First-principles data

formula & space group & case & functional & remark & result & expt. \\
\hline
Ca2PdZn2 & C2/m & - & DFT-HSE06 & - & D(E) averaged from about 0.4 eV below to about 0.4 eV above E$_F$ 0.422 states/eV per atom & - \\
Pd$_4$Sr$_2$P$_3$Sb & P-4m2, No. 115 & cadmium substituting for antimony, 1 of 4 replaced & rMS-RPBEl & - & D(E) averaged from about 0.4 eV below to about 0.4 eV above E$_F$ 0.492 states/eV per atom & - \\
CoNb$_{15}$ & Cmmm, No. 65 & - & DFT-HSE06 & - & D(E) averaged from about 0.4 eV below to about 0.4 eV above E$_F$ 0.969 states/eV per atom & - \\
GaMo$_2$C & R3m, No. 160 & fluorine substituting for carbon, 1 of 7 replaced & DFT-HSE06 & - & D(E) averaged from about 0.4 eV below to about 0.4 eV above E$_F$ 0.395 states/eV per atom & - \\
Sn$_4$Ni & P3$_1$21, No. 152 & - & DFT-PBEsol & - & D(E) averaged from about 0.4 eV below to about 0.4 eV above E$_F$ 0.445 states/eV per atom & - \\
WSe$_3$ & Imma, No. 74 & - & DFT-r2SCAN & - & D(E) averaged from about 0.4 eV below to about 0.4 eV above E$_F$ 0.510 states/eV per atom; maximum zone-centre vibrational frequency of the computational cell 292.9 cm-1 & - \\
HfZrSe2Te2 & P-3m1 & neutral Hf-on-Zr antisite, 48-atom cell & r²SCAN+D3(BJ) & - & D(E) averaged from about 0.4 eV below to about 0.4 eV above E$_F$ 0.150 states/eV per atom & - \\
Mo$_9$Nb$_3$S$_6$As$_2$Se$_{16}$ & P31m, No. 157 & dopants on nearby sites & GFN1-xTB (tight binding) & - & D(E) averaged from about 0.4 eV below to about 0.4 eV above E$_F$ 0.526 states/eV per atom & - \\
Co$_2$Ta & Fd-3m, No. 227 & chromium substituting for cobalt, 1 of 16 replaced & optB88-vdW & - & D(E) averaged from about 0.4 eV below to about 0.4 eV above E$_F$ 1.367 states/eV per atom & - \\
GeIn$_4$STe$_6$ & P-3m1, No. 164 & same cell size and shape as GeBi$_4$STe$_6$ & r²SCAN+rVV10 & - & D(E) averaged from about 0.4 eV below to about 0.4 eV above E$_F$ 0.251 states/eV per atom & - \\
MgMnCo2 & R-3m & on the lattice of MgMnRh2 & DFT-r2SCAN & - & D(E) averaged from about 0.4 eV below to about 0.4 eV above E$_F$ 0.760 states/eV per atom; spin polarization near the Fermi level -41.61 %; largest on-site spin moment 4.069 μB & - \\
L12 FeNi$_3$ & - & indium substituting for nickel, 4.17% In substitution & DFT-PBEsol & - & D(E) averaged from about 0.4 eV below to about 0.4 eV above E$_F$ 0.929 states/eV per atom; spin polarization near the Fermi level -61.63 %; total spin moment m$_s$ of the cell 36.47 μB; largest on-site spin moment 2.881 μB & - \\
Pd9CdIn2 & P-3m1 & - & r²SCAN+rVV10 & - & D(E) averaged from about 0.4 eV below to about 0.4 eV above E$_F$ 0.775 states/eV per atom & - \\
Co$_4$Ir$_3$Ni & C222, No. 21 & - & DFT-PBEsol & doubtful: it relaxed to a cell whose proportions differ from the given one's by over 8% & D(E) averaged from about 0.4 eV below to about 0.4 eV above E$_F$ 1.388 states/eV per atom; spin polarization near the Fermi level -13.55 %; shear modulus (VRH average) 157.7 GPa; Hill-averaged Young's modulus 398.1 GPa; maximum zone-centre vibrational frequency of the computational cell 267.9 cm-1; largest on-site spin moment 1.246 μB & - \\
NiCo$_8$Zr$_3$ & Cm, No. 8 & - & BEEF-vdW & - & D(E) averaged from about 0.4 eV below to about 0.4 eV above E$_F$ 1.319 states/eV per atom; spin polarization near the Fermi level -50.06 %; largest on-site spin moment 1.336 μB & - \\
Sn$_3$In$_3$Ir$_4$ & P2/m, No. 10 & - & DFT-PBEsol & - & D(E) averaged from about 0.4 eV below to about 0.4 eV above E$_F$ 0.389 states/eV per atom & - \\
MoTaN & P4/nmm, No. 129 & gold substituting for molybdenum, 1 of 8 replaced & rev-vdW-DF2 & - & D(E) averaged from about 0.4 eV below to about 0.4 eV above E$_F$ 0.381 states/eV per atom & - \\
Ta$_2$LaBa$_3$O$_9$ & P-3m1, No. 164 & niobium substituting for tantalum, 1 of 6 replaced & r²SCAN-L & - & D(E) averaged from about 0.4 eV below to about 0.4 eV above E$_F$ 0.220 states/eV per atom & - \\
Ir$_4$TiSc$_3$ & P4/mmm, No. 123 & neutral missing iridium atom (next to 6 Ir, 4 Sc and 4 Ti), 32-atom simulation cell & DFT (LDA) & - & D(E) averaged from about 0.4 eV below to about 0.4 eV above E$_F$ 0.527 states/eV per atom & - \\
low-temperature orthorhombic NiLa$_2$O$_4$ & - & - & DFT-PBEsol & doubtful: the moment doesn't fit the electron count, so bands are partly filled on this k-mesh & D(E) averaged from about 0.4 eV below to about 0.4 eV above E$_F$ 0.271 states/eV per atom; spin polarization near the Fermi level -44.08 %; largest on-site spin moment 0.495 μB & ordered moment 1.7 μB (for Ni, roughly, by neutron diffraction) \\
Sn$_{12}$LaCa$_3$ & P4/mmm, No. 123 & - & OFR2 & - & D(E) averaged from about 0.4 eV below to about 0.4 eV above E$_F$ 0.456 states/eV per atom & - \\
La4SnSe3 & I4/mmm & In substituting for Sn, 1 in 4 & DFT-PBEsol & - & D(E) averaged from about 0.4 eV below to about 0.4 eV above E$_F$ 0.483 states/eV per atom & - \\
Pd9MgZn2 & P-3m1 & - & r²SCAN+SOC & - & D(E) averaged from about 0.4 eV below to about 0.4 eV above E$_F$ 0.821 states/eV per atom; alloy formation enthalpy from the Pm-3m parent compounds Pd$_3$Zn and Pd$_3$Mg 2.429 meV/atom & - \\
CuSrBaO$_2$Se & I4/mmm, No. 139 & under biaxial strain of +1% in the (001) plane & MS0 & - & D(E) averaged from about 0.4 eV below to about 0.4 eV above E$_F$ 0.303 states/eV per atom & - \\